Simulation summary

We ran r2SCAN on La₃Ni₂Ga₇ (space group No. 166) and found that its field gradient Vzz (Ni) is 1.49 ×10²¹ V/m², its field gradient's asymmetry (Ni) is 0.00, its quadrupole coupling size (Ni) is 5.83 MHz and its highest NQR line (Ni) is 2.92 MHz. When MnGeO₄ (space group No. 13) is calculated with r2SCAN, the density is 5.81 g/cm³, the energy above competing phases is 35 meV/atom and the cohesive energy is 4.96 eV/atom. We ran r2SCAN on NbWMo2Si8 (space group P4/mmm) and found that its density of states within about 0.4 eV of the Fermi level is 0.184 states/eV per atom. We ran vdW-DF-cx on AgGa₂PSe₂ (space group No. 119) (remark: doubtful: the gap is so narrow that the bands may be inverted) and found that its mean electron effective mass is 0.05 m_e. When the random-alloy phase of Mn₀.₃₅Mo₀.₆₅Te₂ (space group No. 194) is calculated with r2SCAN+rVV10, the mean nearest neighbour distances (Mo–Te) is 2.73 Å and the mean nearest neighbour distances (Mn–Te) is 2.70 Å. We ran r2SCAN+rVV10 on C₁₆H₁₅BrN₂O₂ (space group No. 9) and found that its volume is 9.4 Å³/atom. We ran r2SCAN on NbCu₃Zn₂ (space group No. 123) and found that its resistivity times mean free path along worst axis is 17.7 ×10⁻¹⁶ Ω m². We ran r2SCAN shifted to the HSE06 gap on Ba₂As₆O₁₁ (space group No. 1) and found that its refractive index at long wavelengths is 1.91, its electronic permittivity is 3.66, its refractive index at 589 nm is 1.96, its birefringence at long wavelengths is 0.085, its birefringence at 589 nm is 0.094 and its Abbe number is 28. We ran HSEsol on layered perovskite La₂Ti₂O₇ (space group No. 4) and found that its static dielectric constant is 50.6. In the lab, La2Ti2O7 (P21) shows a static permittivity of 50 (ceramic). We ran r2SCAN+U on CaNiPd₃O₈ (space group No. 166) and found that its net magnetic moment is 0.00 μB/atom. We ran r2SCAN+rVV10 on Pu₂NBr₃ (space group No. 12) and found that its formation energy is -1.88 eV/atom. We ran r2SCAN on SrIrF₅ (space group No. 15) and found that its nearest neighbours (Ir–F) is 1.99 Å and its nearest neighbours (Sr–F) is 2.35 Å. We ran r2SCAN on Li₄FePo₃O₁₂ (space group No. 3) and found that its mean electron effective mass is 7.60 m_e. When Cm₄O₃Br₄ (space group No. 25) is calculated with HSE06, the calculated least direct gap is 1.68 eV and the calculated band gap with spin-orbit coupling is 1.19 eV. When neutral V_O in Ti₃O (space group No. 163) (Wyckoff position 2a at (0, 0, 0.25), O-rich limit) is calculated with r2SCAN, the unrelaxed formation energy is 6.06 eV and the change of net moment is 0.0 μB. We ran r2SCAN on olivine Mg₂SiO₄ and found that its cohesive energy is 5.85 eV per atom. When p-type transport in PrBr₃ (space group No. 176) is calculated with r2SCAN + SOC, the Seebeck coefficient at 600 K (doping 1e+18 per cm³) is 719 μV/K, the Seebeck coefficient at 600 K (doping 1e+19 per cm³) is 521 μV/K, the Seebeck coefficient at 600 K (doping 1e+20 per cm³) is 326 μV/K and the Seebeck coefficient at 600 K (doping 1e+21 per cm³) is 148 μV/K. We ran r2SCAN on BaLaCuS₃ (space group No. 62) and found that its field gradient Vzz (Ba) is 2.56 ×10²¹ V/m², its field gradient's asymmetry (Ba) is 0.05, its quadrupole coupling size (Ba) is 14.6 MHz, its highest NQR line (Ba) is 7.31 MHz, its field gradient Vzz (La) is -3.67 ×10²¹ V/m² and its field gradient's asymmetry (La) is 0.75. We ran r2SCAN+U on BaMo(PO₄)₂ (space group No. 147) and found that its electrons per atom (filled shells, O 2p) is 5.0 and its band centre from the valence band top (filled shells, O 2p) is -3.82 eV. We ran r2SCAN on Sc₂MgZr₄ (space group No. 65) and found that its mean Bader basin volume (Sc) is 20.8 Å³, its mean Bader basin volume (Mg) is 10.3 Å³ and its mean Bader basin volume (Zr) is 28.8 Å³. We ran r2SCAN on Am3NbO6 (space group P21/c) and found that its electron density of states mass is 17 m_e, its effective density of conduction states at 300 K is 1.8e+21 per cm³, its distance to the next conduction band of its spin is 0.00 eV, its hole mass is 14 m_e, its hole density of states mass is 17 m_e and its effective density of valence states at 300 K is 1.8e+21 per cm³. When amorphous 78.9SiO₂-14.3Ta₂O₅-6.9MgO (mol%) is calculated with a learned potential, the density is 3.514 g/cm³, the number density is 65.498 atoms/nm³ and the mean coordination of the cations is 4.333. When Tl3BS3 (space group P21/m) is calculated with r2SCAN shifted to the HSE06 gap, the refractive index at long wavelengths is 2.71, the electronic permittivity is 7.33, the refractive index at 589 nm is 3.10, the birefringence at long wavelengths is 0.292, the birefringence at 589 nm is 0.557 and the onset of direct absorption at 1 per μm is 2.15 eV. When PbY₂I₂ (space group No. 164) is calculated with r2SCAN+rVV10 shifted to the HSE06 gap, the refractive index at 589 nm (across c) is 1.63 and the refractive index at 589 nm (along c) is 3.43. When Rh₃Sb₂Te₂ (space group No. 14) is calculated with r2SCAN, the mean Bader charge (Rh) is -0.37 e, the mean Bader charge (Sb) is 0.52 e and the mean Bader charge (Te) is 0.03 e. We ran r2SCAN with HSE06 band edges on N_O in CaAs₂O₆ (space group No. 162) (at the allowed chemical potentials that minimize its formation energy) and found that its formation energy with Fermi level in mid gap is 3.80 eV. When Ac₂Be₂O₅ (space group No. 15) is calculated with HSE06, the formation energy is -3.16 eV/atom. When Zn2Cr5(PO4)6 (space group P-1) is calculated with HSE06, the calculated band gap is 2.26 eV. We ran r2SCAN+rVV10 on CdCl2-type CdBr₂ (300 K) and found that its median free path (heat carriers) is 16 nm, its median speed (heat carriers) is 1.6 km/s and its median lifetime (heat carriers) is 8.8 ps. We ran r2SCAN+rVV10 on TlHgPS₄ (space group No. 11) and found that its nearest neighbours (P–S) is 2.00 Å, its nearest neighbours (Hg–S) is 2.44 Å and its nearest neighbours (Tl–S) is 3.28 Å. We ran r2SCAN + SOC on CsRbPb2Bi2 (space group Imm2) and found that its valence spin splitting is 210 meV, its valence spin splitting coefficient α is 1.1 eV Å and its conduction spin splitting is 130 meV. When MgCu2 (space group Fd-3m) is calculated with r2SCANh, the formation energy is -0.12 eV/atom. Measurements on it find a formation enthalpy of -33.55 kJ/mol, or -0.1159 eV/atom (calorimetry).